{"compound": "BaMg₃Rh₂", "space_group": "P6/mmm", "method": "DFT-r2SCAN", "resistivity times mean free path along worst axis [×10⁻¹⁶ Ω m²]": 36.5}
{"compound": "KO4H4F", "space_group": "Pbca", "method": "r2SCAN shifted to the HSE06 gap", "refractive index at 589 nm (along a)": 1.47, "refractive index at 589 nm (along b)": 1.50, "refractive index at 589 nm (along c)": 1.42}
{"compound": "P₃O₄Br", "space_group": "P4/mmm", "method": "DFT-r2SCAN", "density [g/cm³]": 3.954, "mean distance to the nearest neighbour [Å]": 2.104, "lattice constant a [Å]": 3.448, "lattice constant c [Å]": 8.365, "mean distance from the P site to its first shell of neighbours [Å]": 2.046}
{"compound": "ZrH2Te", "space_group": "R3m", "method": "DFT-HSE06", "calculated least direct gap [eV]": 1.13, "calculated band gap with spin-orbit coupling [eV]": 0.55, "calculated least direct gap with spin-orbit coupling [eV]": 1.06}
{"compound": "Y₃Sc₇Ni₄", "space_group": "C2/m", "method": "DFT-r2SCAN", "electrons per atom (filled shells, Y 4d)": 2.2, "band centre from the Fermi level (filled shells, Y 4d) [eV]": -1.51, "electrons per atom (filled shells, Sc 3d)": 1.9, "band centre from the Fermi level (filled shells, Sc 3d) [eV]": -1.32, "electrons per atom (filled shells, Ni 3d)": 8.9, "band centre from the Fermi level (filled shells, Ni 3d) [eV]": -2.09}
{"compound": "orthorhombic IrSi", "method": "HSEsol", "calculated band gap [eV]": 0.00}
{"compound": "PbSb2O6-type CaSb₂O₆", "space_group": "P3̄1m", "system": "oxygen vacancy defect", "method": "r2SCAN with HSE06 band edges", "zero phonon line (electron capture at charge +2) [eV]": 2.45, "relaxation energy (electron capture at charge +2) [eV]": 1.39, "mean phonon energy (electron capture at charge +2) [meV]": 41, "lower bound on the Huang Rhys factor (electron capture at charge +2)": 33.5, "classical barrier to nonradiative capture (electron capture at charge +2) [eV]": 0.20, "emission peak if radiative (electron capture at charge +2) [eV]": 1.06}
{"compound": "Sr₃Si₂P₄", "space_group": "C2/c", "method": "r2SCAN+rVV10", "bulk modulus [GPa]": 54}
{"compound": "La₂NiAuN", "space_group": "P4/mmm", "method": "DFT-r2SCAN", "plasma frequency [eV]": 4.48, "rms Fermi velocity [×10⁵ m/s]": 4.55, "resistivity times mean free path [×10⁻¹⁶ Ω m²]": 12.3, "lowest plasma frequency [eV]": 4.25, "highest plasma frequency [eV]": 4.91, "resistivity times mean free path along best axis [×10⁻¹⁶ Ω m²]": 9.51}
{"compound": "α-GeS", "system": "conduction-band electrons", "method": "PBEsol on HSE06 bands + SOC", "highest phonon energy [meV]": 41}
{"compound": "La₂ZnNiO₆", "space_group": "R3̄", "method": "DFT-HSE06", "calculated least direct gap [eV]": 2.65, "calculated band gap with spin-orbit coupling [eV]": 2.15}
{"compound": "CrBr₂", "space_group": "C2/m", "observed": "Curie-Weiss temperature = -173 K (with the field in the plane of the layers, from the magnetic susceptibility, on a single crystal)", "method": "r2SCAN+U+rVV10", "Curie Weiss temperature [K]": -59}